Calculated properties

1. tricalcium dinitride (C2/m): r2SCAN meta-GGA effective longitudinal optical phonon frequency 53 meV
2. Sr2Pt3Zn4Al (P-4m2): r2SCAN meta-GGA imaginary part of the dielectric constant due to interband transitions at 3 eV 9.6, imaginary part of the dielectric constant due to interband transitions at 5 eV 5.1
3. C54 titanium disilicide (Fddd), +2.25% shear strain between [100] and [001]: MS-B86bl DOS within ~0.2 eV of EF 0.355 states/eV per atom, strain-induced change in total energy 2.423 meV per atom, shearing stress (τ) 2.487 GPa
4. half-Heusler TiPtGe (F-43m), (111) surface: r2SCAN meta-GGA E_surf 1.77 J/m2
5. In5Ga3TeSe7 (Pm): optPBE-vdW E_form -0.50 eV per atom
6. K2CdGeTe4 (I-42m): r2SCAN+rVV10 E_form -0.73 eV per atom
7. MnP-type nickel monogermanide: r2SCAN meta-GGA exothermicity of reaction with solid S 0.73 eV per S atom, first-step sulfur uptake by weight of starting material 24.4 %
8. zinc orthosilicate (Imma): DFT-LDA (remark: doubtful: it includes the strain energy of another functional's geometry) E_form -2.24 eV per atom; vs lab value: Zn2SiO4 (R-3): formation enthalpy = -1636.7 kJ/mol (298 K)
9. Al2NP (Pmc2_1), -3% biaxial strain in the (010) plane, other dimensions held: r2SCAN meta-GGA strain-induced change in total energy 27.96 meV per atom, half-trace of the in-plane stress tensor (compression negative) -10.60 GPa
10. selenious anhydride (Pmc2_1), -0.75% biaxial strain in the (100) plane: r2SCAN+D3(BJ) average volume per atom 13.8 Å³/atom; vs lab value: unstrained SeO2 (P42/mbc): volume = 14.65 Å³/atom (173 K, diffraction)
11. Sc2SeS2 (Immm): r2SCAN with HSE06 band edges p-type limit of EF − EV 0.64 eV, n-type Fermi-level limit below the conduction band edge -0.42 eV
12. sodium tetrahydridoborate (P4_2/nmc): BEEF-vdW (remark: in the model cell's axes, which needn't be the real crystal's) single-crystal elastic constant C11 36.4 GPa, single-crystal elastic constant C12 5.2 GPa, single-crystal elastic constant C13 12.1 GPa, single-crystal elastic constant C33 42.5 GPa, single-crystal elastic constant C44 9.5 GPa, single-crystal elastic constant C66 5.0 GPa